DFT results

According to r²SCAN+rVV10, a neutral missing Pt atom in Co3 Pt1 (I4/mmm) (supercell size: 32 atoms, chemical potential limit: Co-rich) (remark: doubtful: it includes the strain energy of another functional's geometry) has a formation enthalpy of 2.1 eV.
According to DFT (r2SCAN), F5 Na1 O1 Rb2 Zr1 (I4mm) has a lowest Γ-point phonon frequency excluding acoustic modes (imaginary reported as negative) of 36.67 cm^-1, a one-third of the trace of the high-frequency dielectric tensor of 2.241, a directionally averaged long-wavelength refractive index of 1.497 and a birefringence n_∥ − n_⊥ relative to the optic axis of 0.044.
According to r²SCAN shifted to the HSE06 gap, C1 N2 O2 V2 (P3̄m1) has an ordinary refractive index at 589 nm of 2.29 and a refractive index n in the crystallographic c direction at λ = 589 nm of 2.79.
At the DFT (r2SCAN) level, Nb2 Rh1 V1 (Ama2) shows a formation energy per atom of -0.3 eV/atom.
At the DFT (r2SCAN) level, Ag1 F6 Li1 Rb2 (Fm3̄m) shows an average net Bader charge per Rb atom of 0.91 e, an average net Bader charge per Li atom of 0.93 e, an average net Bader charge per Ag atom of 1.55 e and an average net Bader charge per F atom of -0.71 e.
At the DFT (r2SCAN) level, Na5 Sr3 (P4/mmm) shows an average net Bader charge per Sr atom of -0.21 e.
According to DFT (r2SCAN), K1 Na3 O5 W1 (C2/m) (T = 300 K) has a lattice thermal conductivity κ_L of 1.9 W/(m K), an isotope-pure lattice thermal conductivity (LTC) of 1.9 W/(m K), a κ_lat (grain size 100 nm) of 1.6 W/(m K), a thermal diffusivity α (lattice only) of 0.85 mm²/s, a volumetric heat capacity at constant volume of 2.29 MJ/(m³ K) and a C_v-weighted anharmonic phonon linewidth as % of frequency of 3.9.
At the r²SCAN+U level, Co1 O8 Se2 Sr1 (R3̄) shows a mean phonon frequency ⟨ω⟩ for Sr atoms of 87 cm^-1, a mean phonon frequency ⟨ω⟩ for Co atoms of 199 cm^-1, a mean phonon frequency ⟨ω⟩ for Se atoms of 338 cm^-1 and a mean phonon frequency ⟨ω⟩ for O atoms of 447 cm^-1.
According to DFT (r2SCAN), Ge2 Ru1 (C2/m) (uniaxial strain ∥ [100]: +1%, transverse dimensions constant) has a lowest Γ-point phonon frequency excluding acoustic modes (imaginary reported as negative) of 121.7 cm^-1.
According to DFT-LDA, Ag4 Pd2 Ti1 (C2/m) has a DOS near E_F (about ±0.2 eV) of 0.475 states/eV per atom.
According to r²SCAN+rVV10, Br6 Cs2 Os1 (Fm3̄m) has a N_V (300 K) of 6.3e+20 cm⁻³, a splitting between the top valence band and the next same-spin band of 1.03 eV and an E_VBM − E_VBM(opposite spin) of 0.43 eV.
According to DFT (r2SCAN), ZrO₂ covered by Co (remark: a learned potential made the glass) has a work function of the metal surface exposed by separating the interface of 4.38 eV and an unrelaxed W_sep of 1.96 J/m².
At the DFT (r2SCAN) level, C2 Ir1 W3 (P6̄m2) shows a transport spin polarisation P_t (negative for minority spin) of 0.00 %, a lowest intraband plasma frequency over all polarization directions of 1.94 eV, a maximum plasma frequency over all directions of 4.80 eV, a ρλ product of 17.6 10⁻¹⁶ Ω m², a product of bulk resistivity and mean free path along the most favourable axis of 13.2 10⁻¹⁶ Ω m² and a resistivity times electron mean free path along the axis where the product is largest of 53.0 10⁻¹⁶ Ω m².
According to r²SCAN+rVV10, Cl1 Po1 Sb1 (P6₃mc) (T = 300 K) has an a-axis κ_ph within one 100 nm crystallite of 1.6 W/(m K), an intragranular κ_lat along the b axis (grain size 100 nm) of 1.6 W/(m K) and a lattice thermal conductivity along the c axis within a single 100 nm grain of 0.52 W/(m K).
At the DFT (r2SCAN) level, the (001) surface plane of Br1 Cs1 I2 (Pnma) (9.7 Å thick layer) shows a surface ionization potential (IP) of 6.2 eV.
At the r²SCAN+U+rVV10 level, C7H14MnO12 (P-1) shows a maximum local spin magnetic moment μ_spin within a sphere of 4.23 Bohr magnetons.
At the DFT (r2SCAN) level, ScHfAg4 (P4/mmm) shows an electronic DOS at the Fermi energy of 0.27 per eV per atom.
According to r²SCAN + spin-orbit coupling, Ag2 Br1 Cl2 Cs1 (P2₁/m) has a r²SCAN bandgap including SOC of 2.43 eV.
At the r²SCAN and r²SCAN+rVV10 level, As1 Ba2 Mg1 P1 (Cmc2₁) shows an index of refraction for a-polarized light of 2.809, a refractive index n_b (E ∥ b) of 2.730 and a refractive index for light polarized along the c axis of 2.842.
According to DFT (r2SCAN), Zr6PTe2 (P-62m) has an electronic DOS at the Fermi energy of 1.10 per eV per atom.
At the MACE-MPA-0 (machine-learned potential) level, Hf1 N1 O2 Sc1 (I2₁2₁2₁) (biaxially strained by -1% in the (001) plane) shows a mean atomic volume of 12 Å³ per atom.
At the r²SCAN+rVV10 with HSE06 band edges level, Br on S's site in CsCuS4 (P212121) (site 4a at 0.18 0.9 0.1) shows a zero-phonon line energy E_ZPL for capture of an electron by the defect with charge 0 of 1.50 eV, a structural relaxation energy after a defect of charge 0 captures an electron of 0.23 eV, a ⟨ħω⟩ (e⁻ capture, initial q = 0) of 23 meV, a lower bound on the Huang–Rhys factor S for electron capture in charge state 0 of 10.3, a classical barrier for nonradiative electron capture in the 0 charge state of 1.72 eV and a PL peak position for radiative electron capture by the 0 charge state of 1.27 eV.
According to r²SCAN+U, CoIn2SnO6 (R3) (at 300 K) has a lattice thermal conductivity (κ_l) along [100] of 9.7 W/(m K), a phonon thermal conductivity along b of 9.7 W/(m K) and a lattice thermal conductivity along [001] of 9.8 W/(m K).
According to r²SCAN+rVV10, As1 Te1 (P1̄) has an electronic DOS at the Fermi energy of 0.012 per eV per atom.
According to DFT (r2SCAN), Ca6 N1 O1 Sb2 (Fm3̄m) has a formation energy per atom of -1.6 eV/atom.
At the DFT (r2SCAN) level, TiAuZn4 (P6/mmm) shows an imaginary part of the interband dielectric function at 3 eV of 16 and an imaginary part of the interband dielectric function at 5 eV of 10.
At the DFT (r2SCAN) level, Li7Cu2N3 (R-3m) shows a formation energy per atom of -0.4 eV/atom.
According to DFT (r2SCAN), PrCo2B2 (I4/mmm) has an a-axis plasma energy of 3.8 eV and a ħω_p,c of 4.5 eV.
According to DFT (r2SCAN), P (Imma) has a number of 3p electrons per phosphorus atom in filled states of 3.3 and a barycentre of the filled part of the P 3p band referenced to the Fermi energy of -5.45 eV.
At the DFT (r2SCAN) level, O4 Ru1 Ta1 (Cmmm) shows a mean atomic volume of 11 Å³ per atom.
According to r²SCAN+rVV10, C₁₂H₁₀Cl₂N₂O₄Pd (P1̄) has a mean atomic volume of 11 Å³ per atom. Experiment gives it a volume of 11.43 Å³/atom (295 K, diffraction).
At the DFT (r2SCAN) level, Ga1 Mg9 O8 (P3̄m1) shows a transparency bandwidth above the lowest plasmon energy of 0.53 eV, a spectral width of the hyperbolic region of 0.85 eV, a metric chroma (C*) of 49, a lightness index L* of 63, an a* value of 12 and a b* color value (+ yellow, − blue) of 48.